DFT results

| Formula | Symmetry | System | Theory | Remark | Result | observed |
|---|---|---|---|---|---|---|
| MoSSe/ZrSeS heterobilayer | - | - | r2SCAN+rVV10 | - | interlayer binding energy 15.56 meV/Å²; interlayer distance 3.404 Å; interface dipole Δ -0.077 eV | - |
| Al2AsBP2 | P3m1, no. 156 | - | WC | - | hole effective mass (harmonic mean over directions) 0.276 m0 | - |
| FeHfSi | Pnma, no. 62 | - | DFT-r2SCAN | - | bulk modulus B_0 166 GPa | - |
| F5KMgTl2 | Immm, no. 71 | - | DFT-r2SCAN | - | average electron effective mass 0.71 m0 | - |
| Hf(0001) on top of 4H SiC(0001)A, fit 2 | - | - | r2SCAN+rVV10 | this method failed a lab check: work of separation | interfacial work of separation 5.28 J/m² | - |
| As3MnS6Tl | P31c, no. 159 | - | DFT-r2SCAN | - | zz component of the As electric-field-gradient tensor in its principal axis system -19.2 ×10²¹ V/m²; As quadrupolar asymmetry parameter η_Q 0.31; absolute value of the nuclear quadrupole coupling constant of arsenic 144 MHz; highest As NQR frequency 73.3 MHz | - |
| Ga6SSe3Te2 | P3m1, no. 156 | - | r2SCAN+D3(BJ) | without LO-TO splitting | highest-frequency Γ mode without LO–TO splitting 315 1/cm | - |
| MoS2Se2Ta | - | 2D slab, +2% uniaxial strain along a shortest lattice vector | DFT-HSE06 | - | calculated band gap 0.00 eV | - |
| Cl4SSc4Se3 | Fmm2, no. 42 | - | rVV10 | doubtful | hole effective mass (harmonic mean over directions) 0.591 m0 | - |
| IrO2 | P4_2/mnm, no. 136 | +1% uniaxial strain along [100] | DFT-r2SCAN | - | electronic DOS in a window of about ±0.2 eV centered on the Fermi energy 0.480 states/eV per atom; direction-averaged ω_p 3.911 eV; orientationally averaged ρλ figure of merit 11.94 10⁻¹⁶ Ω m²; E_strained − E_unstrained 0.347 meV/atom; uniaxial normal stress (compression negative) 1.052 GPa | - |
| ScNb3O6 | P6322 | gap: HSE06, wavelength: 1550, thickness: 500 | DFT-r2SCAN | - | calculated Kane energy E_P of the lowest direct interband transition 2.72 eV | - |
| BaCu(TeO3)2 | C2/c | - | DFT-r2SCAN | - | centroid of the Ba-projected phonon DOS 87 1/cm; centroid of the Cu-projected phonon DOS 212 1/cm; centroid of the Te-projected phonon DOS 176 1/cm; centroid of the O-projected phonon DOS 405 1/cm | - |
| BaCdInPt2 | F222, no. 22 | - | DFT-r2SCAN | - | lowest q = 0 optical phonon frequency ν_opt (minus sign if imaginary) 70.72 1/cm | - |
| Cd5S4Se | R3m, no. 160 | Se on the Cd site (Se_Cd), site 3a at 0 0 0.8 | DFT-HSE06 | further charges may be stable | (2+/+) defect level above the top of the valence band 0.03 eV; (2+/+) defect level below the bottom of the conduction band 1.68 eV; (+/0) defect level above the top of the valence band 0.31 eV; (+/0) defect level below the bottom of the conduction band 1.40 eV; (0/-) defect level above the top of the valence band 1.68 eV; (0/-) defect level below the bottom of the conduction band 0.04 eV | - |
| AsIn3S2Se4 | Cm, no. 8 | - | r2SCAN+D3(BJ) | doubtful | average electron effective mass 0.56 m0 | - |
| CaIrSc | P4/nmm, no. 129 | - | DFT-r2SCAN | - | resistivity × MFP, worst axis 35.7 ×10⁻¹⁶ Ω m² | - |
| Cs2Ta2Te3S3 | Amm2 | - | r2SCAN+rVV10 | - | bulk modulus B_0 22 GPa | - |
| BrCl3CrRb2 | Aea2, no. 41 | - | r2SCAN + spin-orbit coupling | - | Br orbital moment for magnetization along the c axis 0.000 μ_B | - |
| CuS4YZr | Imma, no. 74 | - | DFT-r2SCAN | - | average on-site harmonic force constant for yttrium 155 N/m; average on-site harmonic force constant for copper 47 N/m; average on-site harmonic force constant for zirconium 157 N/m; average on-site harmonic force constant for sulfur 122 N/m | - |
| ClScSe | F-43m, no. 216 | - | DFT-PBEsol | - | average electron effective mass 1.30 m0 | - |
| B3Ca4O10Sm | Cm, no. 8 | - | DFT-HSE06 | - | calculated energy separation between the highest filled and lowest empty states 4.478 eV; maximum site-projected spin moment 4.895 μ_B | - |
| In2AlAs2Sb | I-4m2 | - | DFT-r2SCAN | - | lowest q = 0 optical phonon frequency ν_opt (minus sign if imaginary) 44.36 1/cm; orientation-averaged phonon thermal conductivity at room temperature 11.51 W m⁻¹ K⁻¹; κ_L (⊥ c, 300 K) 13.43 W m⁻¹ K⁻¹; isotopically pure lattice thermal conductivity κ_pure at room temperature, averaged over x, y and z 11.54 W m⁻¹ K⁻¹ | - |
| Cl6MgRbV | C2, no. 5 | - | r2SCAN+U+rVV10 | - | J_s 0.093 T | - |
| Nd5Bi4Te | I4/m | - | r2SCAN+rVV10 | - | ΔH_f -1.34 eV atom⁻¹ | - |
| Y10NiCd3 | P63/mmc | - | DFT-r2SCAN | - | average Ni Bader charge -2.89 e; average Cd Bader charge -2.07 e | - |
| NiTa3 | Pm-3n, no. 223 | - | vdW-DF-cx | without LO-TO splitting | highest-frequency Γ mode without LO–TO splitting 273 1/cm | - |
| BaB4S7 | Pmn21 | - | DFT-r2SCAN | - | ΔH_f -0.87 eV atom⁻¹ | - |
| L12 NbZn3 | Pm-3m | - | DFT-PBEsol | - | cell volume per atom 14.6 Å3/atom | volume 15.22 Å³/atom (diffraction) |
| MoNiP8 | P-31c | - | DFT-r2SCAN | - | 4d orbital population per Mo atom (occupied states) 5.6; occupied Mo 4d band center relative to the Fermi level -2.80 eV; 3d orbital population per Ni atom (occupied states) 8.7; occupied Ni 3d band center relative to the Fermi level -3.35 eV; 3p orbital population per P atom (occupied states) 3.4; occupied P 3p band center relative to the Fermi level -5.11 eV | - |
| AgF6FeNa | P4_2nm, no. 102 | - | r2SCAN+U | - | absolute difference between majority- and minority-spin VBM energies 0.50 eV; opposite-spin CBM relative to the overall CBM 2.43 eV | - |
| La2SnZn2 | P4/mbm, no. 127 | - | DFT-r2SCAN | - | zz component of the La electric-field-gradient tensor in its principal axis system 4.88 ×10²¹ V/m²; La quadrupolar asymmetry parameter η_Q 0.19; absolute value of the nuclear quadrupole coupling constant of lanthanum 24.3 MHz; highest La NQR frequency 5.19 MHz; zz component of the Zn electric-field-gradient tensor in its principal axis system -4.20 ×10²¹ V/m²; Zn quadrupolar asymmetry parameter η_Q 0.77 | - |
| Nb6W5Mn | Immm | - | DFT-r2SCAN | - | d_NN(Nb–W) 2.77 Å; d_NN(Nb–Mn) 2.79 Å | - |